Calculations on wolframite-type scandium tantalate (#13) (+2% strain along [100], no Poisson relaxation) with r2SCAN+D3(BJ) yield a static ε_r of 23.1. With DFT (LDA), we obtain for CaAl2Te4 (#111) a static ε_r of 8.9. Calculations on Au2AsPO8 (#5) (+3.6% strain along [010], no Poisson relaxation) with DFT-r2SCAN yield a static ε_r of 5.8. Calculations on tetragonal germania (under biaxial strain of -2.25% in the (110) plane, other dimensions fixed) with DFT-r2SCAN yield a static ε_r of 11.8. Measurements on unstrained GeO2 (P42/mnm) find a static permittivity of 14.5 (single crystal, in the basal plane, infrared reflectance). Calculations on bismuth(III) selenide (Bi2Se3) (#11) with r2SCAN and r2SCAN+rVV10 yield a static ε_r of 52.3. Experimentally, Bi2Se3 (R-3m) has a static permittivity of 113 (in the basal plane). With DFT-PBEsol, we obtain for NaAsTe2 (#166) (remark: doubtful) a static ε_r of 57.3. Calculations on BaBeSbH (P3m1) (on the lattice of SrBeSbH) with AM05 yield a static ε_r of 13.9. Calculations on GeSiO4 (#109) ((001) biaxial strain, ε = -1.5%) with DFT-r2SCAN yield a static ε_r of 11.3. Calculations on HgCd3Te4 (P-43m) with r2SCAN and r2SCAN+rVV10 yield a static ε_r of 13.2. Calculations on LiNaSO4 (I-4) with DFT-r2SCAN yield a static ε_r of 4.4. With DFT-PBEsol, we obtain for AcLuO2Se (#12) a static ε_r of 14.8. Calculations on Ti5WO13 (#14) with DFT-HSE06 yield a static ε_r of 142.2. With r2SCAN and HSE06, we obtain for Gd3AuO6 (#2) a static ε_r of 16.3. With DFT-r2SCAN, we obtain for BaS3O9 (P21) a static ε_r of 6.4. Calculations on K2Mg2Si2O7 (#162) with DFT-r2SCAN yield a static ε_r of 7.7. Calculations on Ba3CaSe4 (P4/mmm) with r2SCAN+D3(BJ)-ATM yield a static ε_r of 20.0. Calculations on Ag2BeGeSe4 (#82) with DFT-r2SCAN yield a static ε_r of 10.6. With DFT-r2SCAN, we obtain for Sr4Bi6O19 (#197) a static ε_r of 14.0. With r2SCANh, we obtain for La4Bi2O9 (#1) a static ε_r of 17.8. Calculations on MgCdZnS3 (#1) with DFT-r2SCAN yield a static ε_r of 7.9. With DFT-r2SCAN, we obtain for NaLi2Lu3S6 (C2/m) a static ε_r of 17.7. With DFT-r2SCAN, we obtain for K2MgGeSeS3 (#8) a static ε_r of 7.6. Calculations on Ho3SbO3 (#12) with DFT-r2SCAN yield a static ε_r of 24.4. Calculations on Tl3NbSe4 (#217) with HSEsol yield a static ε_r of 19.9. Calculations on SrFI (P4/nmm) with DFT-PBEsol yield a static ε_r of 7.8. With r2SCAN and r2SCAN+rVV10, we obtain for MgHgSe2 (#160) a static ε_r of 12.9. Calculations on Co2CrS4 (Imma) with r2SCAN and HSE06 yield a static ε_r of 11.8. Calculations on BeAg2TiS4 (#121) with DFT-r2SCAN yield a static ε_r of 11.1. With DFT-PBEsol, we obtain for cubic calcium metasilicate perovskite (#221) ([001] axis strained uniaxially by -1%) a static ε_r of 20.8. In experiments on unstrained CaSiO3 (wollastonite, P-1), the static permittivity is 6.57 (60 Hz, 250 mesh powder in liquid, powder in dielectric liquid). With DFT-r2SCAN, we obtain for Cu2ZnZrSe4 (I-42m) (remark: doubtful) a static ε_r of 11.9. With DFT-r2SCAN, we obtain for RbBe2F5 (C2) (+6.75% shear strain between [001] and [010]) a static ε_r of 4.7. With DFT-r2SCAN, we obtain for YCd2SbO6 (#146) a static ε_r of 15.3.